Computed values

MgSr2TeO6 [C2/m]; r²SCAN; calculated direct gap E_g,dir 3.533 eV
anatase-type ZrO2; HSE; calculated direct gap E_g,dir 5.825 eV; vs measured: ZrO2 (monoclinic, P21/c): smallest direct gap = 5.3 eV (electron energy loss spectroscopy)
BeAg2TiS4 [I-42m]; DD-r2SCANH+SOC; calculated direct gap E_g,dir 2.410 eV
AlFe4VGe2 [R-3m]; TASK; calculated direct gap E_g,dir 0.401 eV